Compound & Space group & System & Method & Remark & Result & expt. \\
\hline
rutile GeO2 & P42/mnm & germanium-site ruthenium, substituted fraction x = 1/16 & hybrid DFT (HSE06) & - & energy of substitution 2.0 eV & - \\
LuBiV2O8 & I-4m2 & - & r2SCAN shifted to the HSE06 gap & - & direct absorption onset at α = 1 μm⁻¹ 4.25 eV; calculated onset energy in excess of the band gap Eg 0.33 eV; direct absorption onset at α = 10 μm⁻¹ 4.28 eV; α_direct at λ = 589 nm 0.00 per μm; η_max of an ideal 0.5 μm thick solar cell (direct transitions only) 0.0 % & - \\
RhSi (110)–Sn (100) interface & - & - & r2SCAN+rVV10 & - & interfacial work of separation 1.52 J m-2; adhesion work (no more than twice the surface energy of the metal) 1.19 J m-2; contact angle (CA) 0 deg; metal–substrate distance 1.82 Å & - \\
Hf3Ni2Si4 & C2/m & - & DFT (r2SCAN) & - & interband contribution to ε2 at 0.5 eV 59; interband contribution to ε2 at 0.75 eV 43; interband contribution to ε2 at 1 eV 33; interband contribution to ε2 at 1.25 eV 26; interband contribution to ε2 at 1.5 eV 25; interband contribution to ε2 at 2 eV 21 & - \\
KBaPS4 & Pnma & - & DFT (r2SCAN) & - & G 9 GPa; Young's modulus E 23 GPa & - \\
TlHBr2 & I4/mcm & (100) surface, 3.7 Å film & DFT (PBEsol) & - & calculated bandgap energy 3.1 eV & - \\
U3Fe2Si7 & P2/m & - & DFT (PBEsol) & - & a 3.950 Å; unit-cell edge length b 3.966 Å; lattice parameter c 12.17 Å & - \\
Mn2FeNi & Pmm2 & at 4 GPa & OFR2 & - & volume per atom 10 Å3/atom & - \\
Ba3V2Se8 & R-3m & hole-type charge carriers & HSE06 with spin–orbit coupling & - & thermopower at 900 K for a doping level of 1e+18 cm⁻³ 618 μV/K; thermopower at 900 K for a doping level of 1e+19 cm⁻³ 421 μV/K; thermopower at 900 K for a doping level of 1e+20 cm⁻³ 233 μV/K; thermopower at 900 K for a doping level of 1e+21 cm⁻³ 111 μV/K & - \\
CrFeCo2 & C2/m & - & rev-vdW-DF2 & doubtful: it includes the strain energy of another functional's geometry & heat of formation 0.0 eV/atom & - \\
Fr2AuCl5 & P4/mmm & on the lattice of Fr2CuCl5 & DFT (PBEsol) & - & electronic DOS in a window of about ±0.2 eV centered on the Fermi energy 0.462 states/eV per atom & - \\
K2IBr & R-3m & - & r2SCAN+rVV10 & - & electron effective mass 0.37 m_0 & - \\
Lu2Sn4O7 & P21 & - & DFT (r2SCAN) & - & G 26 GPa; Young's modulus E 61 GPa & - \\
La6Sn2NF & Fm-3m & - & r2SCAN+rVV10 & - & number of electrons in occupied 5p states per Sn atom 2.9; band center ε_5p − EF of occupied Sn states -2.08 eV; number of electrons in occupied 2p states per N atom 3.7; band center ε_2p − EF of occupied N states -3.82 eV; number of electrons in occupied 2p states per F atom 5.3; band center ε_2p − EF of occupied F states -9.04 eV & - \\
C6H6Br2O3 & C2/c & - & r2SCAN+rVV10 & - & ΔE(VB1–VB2) 0.00 eV & - \\
CaMgCu & P21/c & - & DFT (r2SCAN) & - & orbital-resolved DOS at EF for Ca 3d (eV⁻¹ per Ca atom) 0.51; orbital-resolved DOS at EF for Cu 3d (eV⁻¹ per Cu atom) 0.062 & - \\
Hf2AlSn & P21/m & - & DFT (r2SCAN) & - & dNN(Al–Sn) 2.69 Å; dNN(Hf–Al) 2.77 Å & - \\
α-Fe2O3 & - & - & r2SCAN+U & - & C33 318 GPa; C44 89.3 GPa; C66 95.2 GPa & C33 = 299.2 GPa (single crystal, 298 K, ultrasonic), C44 = 85.3 GPa (hematite, single crystal, natural crystal, slightly imperfect), C66 = 93.5 GPa (hematite, single crystal) \\
K3PuCl6 & R-3 & - & r2SCAN+rVV10 & - & E above hull 54 meV atom⁻¹; atomisation energy per atom 3.80 eV/atom; mass per unit volume 2.81 g cm⁻³; formation enthalpy with spin-orbit coupling -2.359 eV/atom & - \\
NZP-type CaZr4(PO4)6 & - & - & DFT (r2SCAN) & - & elastic tensor component C11 151 GPa; elastic tensor component C12 52.6 GPa; elastic tensor component C13 76.1 GPa; elastic tensor component C33 127 GPa; elastic tensor component C44 56.6 GPa; elastic tensor component C14 -9.5 GPa & - \\
La2Pd6Zn & P-3m1 & - & DFT (r2SCAN) & - & DOS at EF 0.26 per eV per atom & - \\
CuBO2 & I-42d & boron-site beryllium, Δμ at the growth limit of lowest defect ΔHf & r2SCAN with HSE06 band edges & further charges may be stable; Its formation energy is below zero at every Fermi level, so either the crystal takes up this defect in bulk, or a competing phase that would limit it isn't listed & formation energy for EF in the middle of the band gap -1.19 eV & - \\
ordered MgTiIrIn0.5Al0.5 & P-4m2 & (001) biaxial strain, ε = -1% & HSEsol & - & calculated smallest direct gap 1.499 eV; median photon energy of the optical transitions 3.203 eV & - \\
NbTe5 & Cmcm & - & r2SCAN+D4 & - & calculated bandgap energy 0.0 eV & - \\